Computed values

When ScNiAs (space group F-43m) is calculated with r²SCAN+rVV10, from the elastic constants, the vL (polycrystal) is 6.17 km/s, the polycrystalline transverse sound velocity is 3.55 km/s and the Debye characteristic temperature from elastic data is 465 K. When HfGeN2 (space group P-6m2, hexagonal) is calculated with DFT (PBEsol) (remark: doubtful), the N(E) within ~0.2 eV of EF is 0.250 states/eV per atom and the ⟨vF⟩ is 2.320 10⁵ m/s. We ran r2SCAN meta-GGA on La3HgN (space group Imma, orthorhombic) and found that its mass density is 7.87 g/cm3, its cohesive energy is 4.35 eV atom⁻¹ and its density of states at the Fermi level is 0.47 per eV per atom. We ran r²SCAN+rVV10 on Li3Ga2I6 (space group P-31m, trigonal) and found that its mass density is 3.99 g/cm3, its energy relative to competing phases is 51 meV atom⁻¹ and its cohesive energy is 2.71 eV atom⁻¹. We ran DFT (PBEsol) on a (100)-oriented surface of PtBi2 (space group I4/mmm, tetragonal) (d_slab = 5.1 Å) and found that its N(E) within ~0.2 eV of EF is 0.538 states/eV per atom. We ran HSE06 hybrid DFT on Al2UO6 (space group P-31m, trigonal) and found that its theoretical lowest direct bandgap is 3.25 eV. When TaAg3 (space group Pm-3m) is calculated with DFT (PBEsol), the volume per atom is 17.2 Å³/atom. We ran r2SCAN meta-GGA on TiBeAs (space group I4/mmm, tetragonal) and found that its net magnetization is 0.00 μB per atom. When In4PAsSb2 (space group R3m, rhombohedral) is calculated with PET-MAD-S 1.6 (machine-learned potential) (remark: without LO-TO splitting), the highest phonon wavenumber at q = 0 (without LO–TO splitting) is 302 1/cm. We ran r2SCAN meta-GGA on Pb2MgTeO6 (space group R-3, rhombohedral) and found that its theoretical electronic band gap is 3.24 eV. When Li9Zn2P2F7 (space group P4/nmm) is calculated with a learned potential, quasi-harmonic to first order, on a structure that the potential relaxed and DFT didn't, the MLIP-predicted CLTE at T = 300 K, averaged over the three axes is 28.7 ×10⁻⁶ K⁻¹, the MLIP-predicted mode-averaged Gruneisen parameter at T = 300 K is 1.62, the MLIP-predicted isochoric thermal pressure coefficient at 300 K is 5.30 MPa/K, the MLIP-predicted coefficient of thermal expansion αa at 300 K is 28.7 ×10⁻⁶ K⁻¹, the linear thermal expansion coefficient along the b axis at 300 K from a machine-learned potential is 28.7 ×10⁻⁶ K⁻¹ and the axial thermal expansivity (1/c)(dc/dT) at 300 K from an ML potential is 28.6 ×10⁻⁶ K⁻¹. When RhIn3 (space group Pm-3m) is calculated with optB88-vdW, the volume per atom is 20.7 Å³/atom. When Sr3MgSn2 (space group P21/m, monoclinic) is calculated with r2SCAN meta-GGA, the net magnetization is 0.00 μB per atom. When PdIBr (space group P21/c) is calculated with HSE06+D3, the net magnetization is 0.00 μB per atom. When rutile SnO2 (6 GPa) is calculated with DFT-LDA, the volume per atom is 11.6 Å³/atom. Measurements on SnO2 (P42/mnm) at ambient pressure find a volume of 11.91 Å³/atom (diffraction). We ran r2SCAN meta-GGA on ordered In0.2Al0.8P (space group I-4, tetragonal) and found that its mass density is 2.92 g/cm3, its energy relative to competing phases is 2 meV atom⁻¹ and its cohesive energy is 4.04 eV atom⁻¹. When Y4PdIn12 (space group Im-3m, cubic) is calculated with r2SCAN meta-GGA, the volume per atom is 24.1 Å³/atom. When zinc-blende InP (space group F-43m, cubic) is calculated with PET-OMat-S+D3(BJ) (machine-learned potential) (remark: without LO-TO splitting), the highest phonon wavenumber at q = 0 (without LO–TO splitting) is 296 1/cm. Measurements on it find a highest zone-centre phonon of 305 cm⁻¹ (zinc blende, single crystal, 300 K, Raman scattering). When SiGe/Si with Al–P pairs at +1% strain is calculated with VASP (PBE) (remark: positive if it keeps its carrier in the second material), the VBO is 0.306 eV and the CB offset is -0.417 eV. When MoAg (space group Pmma, orthorhombic) is calculated with DFT (PBEsol), the lowest ω_opt(Γ) (< 0 if imaginary) is -106.8 1/cm. When KCuZnS2 (space group I-4m2, tetragonal) is calculated with r²SCAN+rVV10, the theoretical electronic band gap is 1.69 eV. When HfTi3N4 (space group Cmmm) is calculated with r2SCAN meta-GGA, the volume per atom is 10.1 Å³/atom. When SrPtN (space group P42/mmc, tetragonal) is calculated with r²SCAN, for the best-conducting or the mean polarisation, the energy of the first plasmon for the polarisation of highest conductivity or averaged over polarisations is 12.99 eV. We ran r2SCAN meta-GGA on AgLa (space group Pm-3m, cubic) (remark: doubtful) and found that its polycrystalline shear modulus in the Voigt-Reuss-Hill approximation is 15.22 GPa, its E_VRH is 41.81 GPa and its Poisson's ratio (Voigt–Reuss–Hill average) is 0.373.